Q: What does r²SCAN+U give for CuP4O11 in P-1?
A: The ⟨q_Bader⟩(Cu) is 1.44 e, the ⟨q_Bader⟩(P) is 3.88 e and the ⟨q_Bader⟩(O) is -1.54 e.

Q: What does r²SCAN+rVV10 give for Pt2SnS2Se4 in Cm, no. 8 (remark: doubtful: it includes the strain energy of another functional's geometry)?
A: The formation energy from the elements is -0.49 eV atom⁻¹.

Task: estimate the r2SCAN result for tungsten dissolved at low concentration in L12 AgPt3 in Pm-3m, no. 221 (remark: it replaces Ag; with a chemical potential of -0.16 eV for the replaced atom).
Answer: ΔH_sol (elemental solute reference) -1.91 eV

Q: What does r²SCAN+U give for TlCoS2O8 in C2/m, no. 12?
A: The Tl 6s PDOS per atom integrated over occupied states is 2.0, the VBM-referenced center of mass of the occupied Tl 6s partial DOS is -1.58 eV, the Tl 6p PDOS per atom integrated over occupied states is 0.4, the VBM-referenced center of mass of the occupied Tl 6p partial DOS is -3.66 eV, the Co 3d PDOS per atom integrated over occupied states is 6.8 and the VBM-referenced center of mass of the occupied Co 3d partial DOS is -4.75 eV.

Q: What does r²SCAN+rVV10 give for C12H11IO in P-1, no. 2?
A: The splitting of the top two valence bands is 0.01 eV.

Q: What does r2SCAN give for strontium gallium tantalate (Sr2GaTaO6) in I4/m, no. 87?
A: The atomic volume is 12.3 Å^3/atom.
Experimentally, it has a volume of 12.27 Å³/atom (298 K, diffraction).

Q: What does r2SCAN give for Sn2PtZr6 in P-62m, no. 189?
A: The L* (CIELAB colour) is 77, the CIE a* is 1, the b* value is 3 and the CIE 1976 a,b chroma is 3.

Q: What does r2SCAN give for Sn2Pd4Ti3 in P-3m1, no. 164?
A: The log-log slope of magnetic moment versus volume is 0.83 and the bulk modulus of elasticity is 151 GPa.

Task: estimate the r²SCAN with HSE06 band edges result for Li on Ca's site in CaCu2O4 in I41/a.
Answer: (-1/+1) transition level above the valence band 0.71 eV and (-1/+1) transition level below the conduction band 1.56 eV

Q: What does r²SCAN+rVV10 give for Ge2Se3 in R-3m, no. 166?
A: The EFG tensor eigenvalue Vzz for Ge is -0.11 ×10²¹ V/m², the Ge quadrupolar asymmetry parameter ηQ is 0.00, the magnitude of the Ge quadrupole coupling constant is 0.513 MHz and the maximum germanium nuclear quadrupole resonance (NQR) frequency is 0.086 MHz.

Task: estimate the r²SCAN+rVV10 with HSE06 band edges result for interstitial potassium in Au3K3Sb2 in R-3m, no. 166 (at the chemical potential limit most favorable to the defect).
Answer: formation energy (charge +1, Fermi level at VBM) 0.11 eV and formation energy (charge 0, Fermi level at VBM) 1.49 eV

Q: What does r2SCAN give for rock-salt BaTe in Fm-3m (+0.75% biaxial strain in the (001) plane)?
A: The mass density is 4.932 g/cm^3, the average nearest-neighbor distance ⟨dNN⟩ is 3.524 Å, the shortest Ba nearest-neighbour distance is 3.524 Å, the maximum first-shell bond length around barium is 3.557 Å and the lattice strain Δd/d0 of the (001) planes is -0.198 %.
Experiment gives unstrained BaTe (Fm-3m) a density of 5.13 g/cm³ (298 K).

Q: What does r²SCAN+rVV10 give for Im-3m Li(111) deposited on P-3m1 HfS2(0001)?
A: The shortest interatomic distance across the interface is 2.31 Å and the interface dipole (ID) is -2.27 eV.

Q: What does PBEsol give for Ti2CrIr2NiIn2 in P-4m2?
A: The Hill-averaged shear modulus GH is 59.04 GPa, the E_VRH is 160.5 GPa, the C11 is 298.4 GPa, the C12 is 98.55 GPa, the C13 is 171.6 GPa and the C33 is 228.5 GPa.

Q: What does r²SCAN+rVV10 give for the (11-20) surface of AuSn2Sb in R3m (4.1 Å film)?
A: The D(E) averaged from about 0.2 eV below to about 0.2 eV above EF is 0.426 states/eV per atom.

Q: What does r2SCAN give for Cu2SiSe2S in Cmc21, no. 36?
A: The G-modulus is 34.2 GPa, the elastic modulus (E) is 89.3 GPa, the negative ratio of transverse to axial strain is 0.31, the mass density is 4.90 g/cm^3, the bulk modulus of elasticity is 76.7 GPa and the universal elastic anisotropy index is 0.27.

Q: What does HSE06+D3(BJ) give for a sheet of TaMoSe4 in Pm (1 layer)?
A: The D(E) averaged from about 0.2 eV below to about 0.2 eV above EF is 0.356 states/eV per atom.

Task: estimate the r2SCAN result for VSrF7 in P21/m, no. 11.
Answer: ε_inf 2.80, lattice contribution to the static dielectric constant 7.90, index of refraction 1.67, double refraction 0.056, below-gap reflectance 0.063 and electronic part of the polarisability (αel) 9.85 Å³ per formula unit

Task: estimate the r²SCAN+rVV10 result for N2S3Cl2 in P21.
Answer: electron DOS mass mde 3.2 m_0, Nc at room temperature 1.5e+20 per cm³, energy distance from the lowest conduction band to the next 0.04 eV, hole effective mass mh* 2.4 m_0, hole DOS mass mdh 3.2 m_0 and valence band effective density of states Nv at room temperature 1.4e+20 per cm³

Q: What does HSE06 give for CdSbO2Cl in P21/m, no. 11?
A: The calculated E_gap is 3.49 eV.

Task: estimate the r²SCAN+U shifted to the HSE06 gap result for Cs2UB2O6 in R-3m, no. 166.
Answer: no(589 nm) 1.80 and refractive index along the c axis at 589 nm 1.70

Task: estimate the r²SCAN+rVV10 result for a (001) slab of In2Tl4TeSe4 in Cmc21, no. 36 (remark: may be polar).
Answer: surface energy γ 0.43 J/m2

Task: estimate the HSE06 result for holes in GaMgSm in P-62m, no. 189.
Answer: S (900 K, doping 1e+18 cm⁻³) -30 μV K⁻¹, S (900 K, doping 1e+19 cm⁻³) -30 μV K⁻¹, S (900 K, doping 1e+20 cm⁻³) -23 μV K⁻¹ and S (900 K, doping 1e+21 cm⁻³) 42 μV K⁻¹

Q: What does HSE06 give for CeYS2F2 in P4mm?
A: The calculated E_gap is 1.81 eV.